DFT results

## TiW2Si6 (C222), (100) surface
r2SCAN results
workfunction: 4.31 eV

## LiO₈ (#8), +1.5% shear strain between [010] and [100]
PBEsol results
lowest q = 0 optical phonon frequency ν_opt (minus sign if imaginary): 33.24 1/cm

## ordered In₀.₂Al₀.₈P (#160)
HSE06 results
calculated smallest valence-to-conduction band gap at the same k-point: 2.830 eV

## copper(I) thiocyanate (CuSCN) (#186)
r2SCAN results
phonon contribution to the Helmholtz free energy (T = 50 K): 78 meV per atom
phonon contribution to the Helmholtz free energy (T = 100 K): 75 meV per atom
phonon contribution to the Helmholtz free energy (T = 200 K): 61 meV per atom
phonon contribution to the Helmholtz free energy (T = 298 K): 38 meV per atom
phonon contribution to the Helmholtz free energy (T = 600 K): -68 meV per atom
phonon contribution to the Helmholtz free energy (T = 1000 K): -261 meV per atom

## Ni₇Fe (#225)
r2SCAN results
formation energy: -0.05 eV per atom

## scheelite lutetium niobate (#88), substitutional Mn on the Nb site (MnNb)
r2SCAN with HSE06 band edges results
remark: further charges may be stable
luminescence band width at 300 K for capture of a hole by the defect with charge -1: 0.69 eV

## Ag₄Mg₈Ba (#139)
r2SCAN results
V/N: 22.1 Å^3/atom

## CrPbSbO₆ (#163)
r2SCAN+U results
EFG tensor eigenvalue Vzz for Pb: -2.33 ×10²¹ V/m²
quadrupole asymmetry parameter for lead: 0.01
EFG tensor eigenvalue Vzz for Cr: 0.25 ×10²¹ V/m²
quadrupole asymmetry parameter for chromium: 0.24
size of the Cr NMR quadrupolar coupling CQ: 0.901 MHz
highest Cr NQR frequency: 0.455 MHz

## ZnCs₃H₅ (#140), substitutional Mn on the Zn site (MnZn), in equilibrium with the phases into which the crystal would decompose
r2SCAN with HSE06 band edges results
E_form at the VBM (q = -1): 3.70 eV
E_form at the VBM (q = -2): 7.86 eV

## zinc metasilicate ilmenite
a hybrid's calculation of manganese's light (HSE06 ΔSCF on r2SCAN+U's structure, scaled to measurement) results
Eem(Mn²⁺): 1.899 eV

## HfZr2AgN (P4/mmm)
r2SCAN results
interband contribution to ε2 at 0.5 eV: 1.7
interband contribution to ε2 at 0.75 eV: 13
interband contribution to ε2 at 1 eV: 27
interband contribution to ε2 at 1.25 eV: 22
interband contribution to ε2 at 1.5 eV: 20
interband contribution to ε2 at 2 eV: 20

## ordered Ga₀.₂₅Al₁.₇₅O₃ (#148), native Al interstitial (Alᵢ)
DD-RSH-CAM results
remark: further charges may be stable
lattice reorganization energy λ (h⁺ capture, initial q = +2): 2.83 eV
mean phonon energy Eph for capture of a hole by the +2 charge state: 55 meV
lower limit on the Huang–Rhys factor for hole capture by a center of charge +2: 51.3
classical activation energy for non-radiative capture of a hole by the defect with charge +2: 1.80 eV
emission peak energy for radiative hole capture in charge state +2: 4.52 eV